Computed values

When Sr₂Ca₂Bi₂S in I4/mmm, tetragonal (uniaxial [001] strain of -1.5%) is calculated with HSE06 hybrid DFT, the atomic volume is 34 Å3/atom.
We ran PET-OMat-S (machine-learned potential) on InSn2Te3 in C2/m and found that its atomic volume is 32 Å3/atom.
We ran SevenNet-0 (machine-learned potential) on BaCaBi₂O₄I₂ in Amm2, orthorhombic and found that its atomic volume is 24 Å3/atom.
When Zr₃InN in Pm3̄m, cubic is calculated with BEEF-vdW, the atomic volume is 19 Å3/atom.
When MgZnSe₂ in Pna2₁, orthorhombic is calculated with r²SCAN+rVV10, the atomic volume is 24 Å3/atom.
We ran r2SCAN meta-GGA on Pd3PtZn4 in Pmmm and found that its atomic volume is 14 Å3/atom.
When MnFe₃O₅ in Cmcm, orthorhombic is calculated with r²SCAN+U, the atomic volume is 10 Å3/atom.
When TiMn₂Fe₅ in I4/mmm, tetragonal (+3% biaxial strain parallel to (001)) is calculated with r2SCAN meta-GGA (remark: doubtful), the atomic volume is 13 Å3/atom.
We ran r²SCAN+rVV10 on Li₃PuCl₇ in Cm, monoclinic and found that its atomic volume is 24 Å3/atom.
We ran DFT (PBEsol) on In₃BAs₄ in Amm2, orthorhombic and found that its atomic volume is 24 Å3/atom.
We ran r2SCAN meta-GGA on K4CaP14 in P1 and found that its atomic volume is 30 Å3/atom.
We ran SevenNet-0 (machine-learned potential) on BaBSe3 in P1 and found that its atomic volume is 30 Å3/atom.
When Ca₂Pd₃Sn₂ in R3m, rhombohedral is calculated with r2SCAN meta-GGA, the atomic volume is 21 Å3/atom.
We ran r2SCAN meta-GGA on ZnSc₂Au in Fm3̄m, cubic and found that its atomic volume is 19 Å3/atom.
We ran r2SCAN meta-GGA on Ca₂TiIr₃Ge₄ in P4̄m2, tetragonal and found that its atomic volume is 18 Å3/atom.
We ran r2SCAN meta-GGA on SrZn₂As₂ in P3̄m1, trigonal and found that its atomic volume is 22 Å3/atom.
We ran r2SCAN meta-GGA on Ta₂Ni₃B₂ in Cmmm, orthorhombic and found that its atomic volume is 11 Å3/atom.
We ran r2SCAN meta-GGA on MgScAlO₄ in P2/m, monoclinic and found that its atomic volume is 11 Å3/atom.
When Cu₂ZnI₄ in P4̄2m, tetragonal is calculated with AM05, the atomic volume is 32 Å3/atom.
When MoPbO₂ in P3m1, trigonal is calculated with r²SCAN+rVV10, the atomic volume is 14 Å3/atom.
We ran r²SCAN+U on TlNpSbO6 in Imma and found that its atomic volume is 17 Å3/atom.
We ran r²SCAN+rVV10 on chalcopyrite ZnSiAs₂ in I4̄2d, tetragonal and found that its atomic volume is 21 Å3/atom.
Experiment gives W3C15As2O15 (P-1) a volume of 17.04 Å³/atom (diffraction). When W₃C₁₅As₂O₁₅ in P1̄, triclinic is calculated with r²SCAN+rVV10, the atomic volume is 16 Å3/atom.
Experimentally, SbSBr (Pnma) at ambient pressure has a volume of 26.75 Å³/atom (diffraction). When SbSBr in C2/m, monoclinic (at 2 GPa) is calculated with MACE-MPA-0+D3(BJ) (machine-learned potential), the atomic volume is 25 Å3/atom.